Computed values

Ti3RhIr2 (Cmmm) was studied in DFT-r2SCAN, where its energy above hull (E_hull) equals 26 meV/atom, its cohesive energy per atom equals 6.51 eV per atom, its total DOS at the Fermi energy equals 0.99 per eV per atom, its unrenormalized Sommerfeld coefficient γ0 equals 13.98 mJ/(mol K²), its D_calc equals 11.79 g/cc and its ΔEf with SOC equals -0.885 eV per atom.
SnAl3Sc4 (Pmm2) was studied in DFT-r2SCAN, where its energy above hull (E_hull) equals 125 meV/atom, its cohesive energy per atom equals 4.23 eV per atom, its total DOS at the Fermi energy equals 0.82 per eV per atom, its unrenormalized Sommerfeld coefficient γ0 equals 15.36 mJ/(mol K²), its D_calc equals 3.59 g/cc and its ΔEf with SOC equals -0.458 eV per atom.
BaIrSn3 (I4mm) was studied in DFT-r2SCAN, where its energy above hull (E_hull) equals 0.0 meV/atom, its cohesive energy per atom equals 4.37 eV per atom, its total DOS at the Fermi energy equals 0.35 per eV per atom, its unrenormalized Sommerfeld coefficient γ0 equals 4.10 mJ/(mol K²), its D_calc equals 8.54 g/cc and its ΔEf with SOC equals -0.575 eV per atom.
Within DFT-r2SCAN, In5ZnRh2 (P42/m) is found to have an energy above hull (E_hull) of 0.0 meV/atom, a cohesive energy per atom of 3.44 eV per atom, a total DOS at the Fermi energy of 0.45 per eV per atom, an unrenormalized Sommerfeld coefficient γ0 of 8.48 mJ/(mol K²) and a D_calc of 8.18 g/cc.
Within DFT-r2SCAN, MgSc2Y (P4mm) is found to have an energy above hull (E_hull) of 54 meV/atom, a cohesive energy per atom of 3.47 eV per atom, a total DOS at the Fermi energy of 0.91 per eV per atom, an unrenormalized Sommerfeld coefficient γ0 of 8.56 mJ/(mol K²) and a D_calc of 3.19 g/cc.
Within DFT-r2SCAN, MnMoV6 (P4/mmm) is found to have an energy above hull (E_hull) of 45 meV/atom, a cohesive energy per atom of 4.67 eV per atom, a total DOS at the Fermi energy of 1.11 per eV per atom, an unrenormalized Sommerfeld coefficient γ0 of 20.96 mJ/(mol K²) and a D_calc of 7.12 g/cc.
Cu3GeSeS3 (Cm) was studied in DFT-r2SCAN, where its energy above hull (E_hull) equals 3 meV/atom, its cohesive energy per atom equals 3.77 eV per atom, its total DOS at the Fermi energy equals 0.58 per eV per atom, its unrenormalized Sommerfeld coefficient γ0 equals 10.96 mJ/(mol K²) and its D_calc equals 4.87 g/cc.
Ti3AuC (P21/m) was studied in DFT-r2SCAN, where its energy above hull (E_hull) equals 75 meV/atom, its cohesive energy per atom equals 5.66 eV per atom, its total DOS at the Fermi energy equals 0.60 per eV per atom, its unrenormalized Sommerfeld coefficient γ0 equals 7.05 mJ/(mol K²), its D_calc equals 7.97 g/cc and its ΔEf with SOC equals -0.662 eV per atom.
Nb6MoIr (Amm2) was studied in DFT-r2SCAN, where its energy above hull (E_hull) equals 25 meV/atom, its cohesive energy per atom equals 6.67 eV per atom, its total DOS at the Fermi energy equals 0.51 per eV per atom, its unrenormalized Sommerfeld coefficient γ0 equals 9.52 mJ/(mol K²), its D_calc equals 10.31 g/cc and its ΔEf with SOC equals -0.260 eV per atom.
SnPd2Mg6 (Immm) was studied in DFT-r2SCAN, where its energy above hull (E_hull) equals 58 meV/atom, its cohesive energy per atom equals 2.79 eV per atom, its total DOS at the Fermi energy equals 0.37 per eV per atom, its unrenormalized Sommerfeld coefficient γ0 equals 7.83 mJ/(mol K²), its D_calc equals 4.32 g/cc and its ΔEf with SOC equals -0.379 eV per atom.
AlLa2CaN (P4/mmm) was studied in r²SCAN+rVV10, where its energy above hull (E_hull) equals 0.0 meV/atom, its cohesive energy per atom equals 4.71 eV per atom, its total DOS at the Fermi energy equals 0.34 per eV per atom, its unrenormalized Sommerfeld coefficient γ0 equals 4.05 mJ/(mol K²) and its D_calc equals 4.71 g/cc.
Within DFT-r2SCAN, ZnPd8Fe2 (C2/m) is found to have an energy above hull (E_hull) of 24 meV/atom, a cohesive energy per atom of 4.19 eV per atom, a total DOS at the Fermi energy of 0.51 per eV per atom, an unrenormalized Sommerfeld coefficient γ0 of 13.3 mJ/(mol K²) and a D_calc of 10.75 g/cc.
Within DFT-r2SCAN, YMgCu2 (P63/mmc) is found to have an energy above hull (E_hull) of 20 meV/atom, a cohesive energy per atom of 3.60 eV per atom, a total DOS at the Fermi energy of 0.77 per eV per atom, an unrenormalized Sommerfeld coefficient γ0 of 7.28 mJ/(mol K²) and a D_calc of 5.39 g/cc.
Within DFT-r2SCAN, Bi2Pt2Pd3 (C2/m) is found to have an energy above hull (E_hull) of 72 meV/atom, a cohesive energy per atom of 4.18 eV per atom, a total DOS at the Fermi energy of 0.59 per eV per atom, an unrenormalized Sommerfeld coefficient γ0 of 9.66 mJ/(mol K²), a D_calc of 14.09 g/cc and a ΔEf with SOC of -0.068 eV per atom.
Within DFT-r2SCAN, InMnSr2S5 (Cmc21) is found to have an energy above hull (E_hull) of 77 meV/atom, a cohesive energy per atom of 4.17 eV per atom, a total DOS at the Fermi energy of 0.08 per eV per atom, an unrenormalized Sommerfeld coefficient γ0 of 1.80 mJ/(mol K²) and a D_calc of 3.92 g/cc.
Ga2Rh4CoCr (P4/mmm) was studied in DFT-r2SCAN, where its energy above hull (E_hull) equals 10 meV/atom, its cohesive energy per atom equals 4.90 eV per atom, its total DOS at the Fermi energy equals 0.39 per eV per atom, its unrenormalized Sommerfeld coefficient γ0 equals 7.36 mJ/(mol K²) and its D_calc equals 10.33 g/cc.
Within r²SCAN+rVV10, TaTeS (P21/m) is found to have an energy above hull (E_hull) of 59 meV/atom, a cohesive energy per atom of 5.43 eV per atom, a total DOS at the Fermi energy of 0.41 per eV per atom, an unrenormalized Sommerfeld coefficient γ0 of 2.91 mJ/(mol K²), a D_calc of 8.08 g/cc and a ΔEf with SOC of -0.792 eV per atom.
Within DFT-r2SCAN, Zn2MgSc (Cmcm) is found to have an energy above hull (E_hull) of 50 meV/atom, a cohesive energy per atom of 2.45 eV per atom, a total DOS at the Fermi energy of 0.48 per eV per atom, an unrenormalized Sommerfeld coefficient γ0 of 4.48 mJ/(mol K²) and a D_calc of 4.68 g/cc.
Within DFT-r2SCAN, Pt6AmB2 (P6/mmm) is found to have an energy above hull (E_hull) of 0.0 meV/atom, a cohesive energy per atom of 6.05 eV per atom, a total DOS at the Fermi energy of 0.57 per eV per atom, an unrenormalized Sommerfeld coefficient γ0 of 12.06 mJ/(mol K²), a D_calc of 15.92 g/cc and a ΔEf with SOC of -0.621 eV per atom.
Experiment gives PbPd3 (Pm-3m) a density of 13.32 g/cm³ (synthetic) and a formation enthalpy of -118.4 kJ/mol (high-temperature direct synthesis calorimetry). Within DFT-r2SCAN, zvyagintsevite (PbPd3) is found to have an energy above hull (E_hull) of 0.0 meV/atom, a cohesive energy per atom of 4.10 eV per atom, a total DOS at the Fermi energy of 0.17 per eV per atom, an unrenormalized Sommerfeld coefficient γ0 of 1.64 mJ/(mol K²), a D_calc of 12.96 g/cc and a ΔEf with SOC of -0.293 eV per atom.
Sc2CuZn3 (Pmm2) was studied in DFT-r2SCAN, where its energy above hull (E_hull) equals 14 meV/atom, its cohesive energy per atom equals 3.09 eV per atom, its total DOS at the Fermi energy equals 0.50 per eV per atom, its unrenormalized Sommerfeld coefficient γ0 equals 7.14 mJ/(mol K²) and its D_calc equals 5.81 g/cc.
Within DFT-r2SCAN, LaRh3GeB (Cmcm) is found to have an energy above hull (E_hull) of 48 meV/atom, a cohesive energy per atom of 5.84 eV per atom, a total DOS at the Fermi energy of 0.28 per eV per atom, an unrenormalized Sommerfeld coefficient γ0 of 4.02 mJ/(mol K²) and a D_calc of 8.61 g/cc.
Within DFT-r2SCAN, PtNiCoV (Pmmm) is found to have an energy above hull (E_hull) of 75 meV/atom, a cohesive energy per atom of 5.22 eV per atom, a total DOS at the Fermi energy of 0.72 per eV per atom, an unrenormalized Sommerfeld coefficient γ0 of 6.76 mJ/(mol K²), a D_calc of 12.15 g/cc and a ΔEf with SOC of -0.284 eV per atom.
Within DFT-r2SCAN, GaAuCu (Ama2) is found to have an energy above hull (E_hull) of 52 meV/atom, a cohesive energy per atom of 3.49 eV per atom, a total DOS at the Fermi energy of 0.27 per eV per atom, an unrenormalized Sommerfeld coefficient γ0 of 1.92 mJ/(mol K²), a D_calc of 12.36 g/cc and a ΔEf with SOC of -0.113 eV per atom.